RaSr3Ti4O12 in P4/mmm by DFT (r2SCAN) -> ΔH_f -3.40 eV/atom
α-FeP4 by r2SCAN+SOC (remark: The undoped crystal's own electrons and holes change the coefficient by 10 μV/K or more up to 10¹⁸ per cm³ at 900 K, and the second set's often at heavier doping and lower temperature too. Those values hang on the gap, and on giving electrons and holes the same relaxation time. r2SCAN usually makes a gap too narrow) -> intrinsic conductivity per relaxation time σ/τ at 600 K along the least conductive axis 5e-05 ×10¹⁸ per Ω m s, intrinsic conductivity per relaxation time σ/τ at 900 K along the least conductive axis 0.0047 ×10¹⁸ per Ω m s
tetragonal CoMn4Ti5 in P4/mmm by DFT-PBEsol -> ΔH_f -0.34 eV/atom
monoclinic In2Sr3As4 in C2/c, at a temperature of 600 K by r2SCAN+rVV10 -> heat-carrier mean free path (median) 10 nm, κ-weighted median phonon speed 2.2 km/s, thermal-conductivity-weighted median phonon lifetime 4.1 ps
rhombohedral Sb2Te3 in R-3m, +2.4% shear strain between [1-100] and [11-20] by r2SCAN+D3(BJ) (remark: without LO-TO splitting) -> ω_max(Γ) 173 cm^-1; vs observed: unstrained Sb2Te3 (rhombohedral, R-3m): highest zone-centre phonon 165 cm⁻¹ (Raman spectroscopy)
orthorhombic SnCdP14 in Pnma by DFT (r2SCAN) -> ΔH_f -0.08 eV/atom
hexagonal GaNiTi in P-62m, +1% (10-10) biaxial strain, out-of-plane dimension fixed by MACE-MPA-0 (machine-learned potential) -> lowest ω_opt(Γ) (< 0 if imaginary) 111.9 cm^-1
tetragonal FeCu3S4 in I-42m by hybrid DFT (HSE06) -> calculated single-spin-channel band gap 1.72 eV